1. Rb2TlI3 (space group Immm, No. 71), -0.75% biaxial strain in the (001) plane: HSE lattice constant a 5.146 Å, lattice constant b 7.272 Å, lattice constant c 15.66 Å, density 4.283 g/cm³, mean distance to the nearest neighbour 3.615 Å, shortest distance from Tl to its first shell of neighbours 3.594 Å
2. Nd2CuO4 (space group I4/mmm), at 4.5 GPa: GGA-PBEsol lattice constant a 3.868 Å, lattice constant c 11.59 Å, density 7.972 g/cm³, mean distance to the nearest neighbour 2.133 Å, shortest distance from O to its first shell of neighbours 1.934 Å, longest distance from O to its first shell of neighbours 2.282 Å; vs observed: Nd2CuO4 (Nd2CuO4 type, I4/mmm) at ambient pressure: a = 3.939 Å; Nd2CuO4 (tetragonal, I4/mmm) at ambient pressure: density 7.3 g/cm³
3. Co3Zn (space group P4/mmm): GGA-PBEsol lattice constant a 2.520 Å, lattice constant c 6.906 Å
4. Heusler Ru2TiSn: rev-vdW-DF2 lattice constant a 6.259 Å
5. chalcopyrite silver thioaluminate, Ca_{Ag} center, 1 in 8: r²SCAN lattice constant a 5.820 Å, lattice constant c 10.29 Å, mean distance from the doped site to its 4 nearest neighbours 2.707 Å, change in volume per atom 2.640 %
6. K2NiF4-type Rb2MgF4 (space group I4/mmm): HSE lattice constant a 4.083 Å, lattice constant c 13.90 Å, density 3.888 g/cm³, mean distance to the nearest neighbour 2.264 Å, shortest distance from Mg to its first shell of neighbours 1.998 Å, longest distance from Mg to its first shell of neighbours 2.041 Å; vs observed: a = 4.055, c = 13.79 Å (K2NiF4 type)
7. chalcopyrite zinc tin diarsenide: r²SCAN lattice constant a 5.862 Å, lattice constant c 11.77 Å; vs observed: a = 5.851, c = 11.704 Å (chalcopyrite, 298 K)
8. CdCl2-type nickelous iodide (space group R-3m, No. 166): r²SCAN0 lattice constant a 3.977 Å, lattice constant c 20.929 Å; vs observed: a = 3.934, c = 19.809 Å (single crystal, single-crystal X-ray diffraction)
9. EuPt2 (space group Fd-3m, No. 227): GGA-PBEsol lattice constant a 7.660 Å, density 16.02 g/cm³, mean distance to the nearest neighbour 2.864 Å, mean distance from Pt to its 6 nearest neighbours 2.708 Å; vs observed: a = 7.641 Å (diffraction)
10. Ca4AsSe2Cl (space group I4/mmm, No. 139): HSE lattice constant a 5.900 Å, lattice constant c 12.07 Å, density 3.388 g/cm³, mean distance to the nearest neighbour 2.910 Å, mean distance from Ca to its 6 nearest neighbours 2.974 Å
11. V7Pt (space group Im-3m, No. 229), Cu_{Pt} center, 1 in 4: r²SCAN lattice constant a 5.964 Å, mean distance from the doped site to its 8 nearest neighbours 2.540 Å, change in volume per atom -0.611 %
12. MgCd3Te4 (space group Pmm2), I substituting for Te (next to 4 Cd), 6.25% I: r²SCAN lattice constant a 4.664 Å, lattice constant b 9.266 Å, lattice constant c 6.566 Å, mean distance from the doped site to its 4 nearest neighbours 3.087 Å, change in volume per atom 1.691 %